First-principles data

Ni4SrBa3O8 [Imm2, orthorhombic], -1% uniaxial strain parallel to [001] by DFT (r2SCAN) => cell parameter a 5.692 angstrom, lattice constant b 9.509 angstrom, length of lattice vector c 9.002 angstrom, crystallographic density Dx 5.879 g/cm3, average nearest-neighbor distance 2.071 angstrom, shortest center-to-vertex distance in the O coordination polyhedron 1.875 angstrom
SnSr2S3F2 [Pnma, orthorhombic] by HSE06+D3 => cell parameter a 5.863 angstrom, lattice constant b 18.757 angstrom, length of lattice vector c 5.846 angstrom [lab value: a = 5.936, b = 18.842, c = 5.949 Å (diffraction, on the paper's own axes)]
WMoSi4C6 [P3m1] by DFT (r2SCAN) => cell parameter a 3.096 angstrom, length of lattice vector c 16.17 angstrom
Mo8V3Ti [P-4m2, tetragonal] by DFT (r2SCAN) => cell parameter a 5.179 angstrom, length of lattice vector c 7.323 angstrom, crystallographic density Dx 8.184 g/cm3, average nearest-neighbor distance 2.726 angstrom, average distance between V and its 16 nearest neighbours 3.069 angstrom
KOH [P2_1/c, monoclinic] by DFT-PBEsol => cell parameter a 5.493 angstrom, lattice constant b 3.938 angstrom, length of lattice vector c 7.845 angstrom, lattice parameter β 111.11 ° [lab value: a = 5.947 Å (77 K, neutron powder diffraction, on the paper's own axes)]
Pb2HfCaO6 [F-43m, cubic] by hybrid DFT (HSE06) => cell parameter a 8.281 angstrom, crystallographic density Dx 8.526 g/cm3, average nearest-neighbor distance 2.221 angstrom
ZnCd5O6 [C2/m, monoclinic], bismuth atom occupying a cadmium lattice site (site 2 of 3), dopant: Bi, 20% by DFT (r2SCAN) => cell parameter a 5.833 angstrom, lattice constant b 10.15 angstrom, length of lattice vector c 5.764 angstrom, avg. dopant–NN distance (6 neighbors) 2.444 angstrom, relative change in volume per atom 7.621 %
LiRbCl2 [P4/nmm, tetragonal] by hybrid DFT (HSE06) => cell parameter a 4.784 angstrom, length of lattice vector c 9.266 angstrom, crystallographic density Dx 2.558 g/cm3, average nearest-neighbor distance 2.625 angstrom
NaAsSe2 [Pbca] by DFT-PBE => cell parameter a 5.913 angstrom, lattice constant b 25.015 angstrom, length of lattice vector c 12.126 angstrom [lab value: a = 5.83, b = 24.27, c = 11.82 Å (diffraction, on the paper's own axes)]
Sc3InN4 [Pm-3m] by DFT-PBEsol => cell parameter a 4.524 angstrom, crystallographic density Dx 5.483 g/cm3, average nearest-neighbor distance 2.262 angstrom, shortest center-to-vertex distance in the N coordination polyhedron 2.262 angstrom, distance from nitrogen to the furthest atom in its first coordination sphere 2.262 angstrom
Hg4SeTe3 [P-4m2, tetragonal] by DFT (r2SCAN) => cell parameter a 4.628 angstrom, length of lattice vector c 12.75 angstrom
Nb5Ta3As3P5 [P1, triclinic], bismuth atom occupying a phosphorus lattice site (next to 6 Nb), 1 out of 10 by DFT (r2SCAN) => cell parameter a 3.427 angstrom, lattice constant b 6.283 angstrom, length of lattice vector c 13.34 angstrom, avg. dopant–NN distance (6 neighbors) 2.728 angstrom, relative change in volume per atom 2.510 %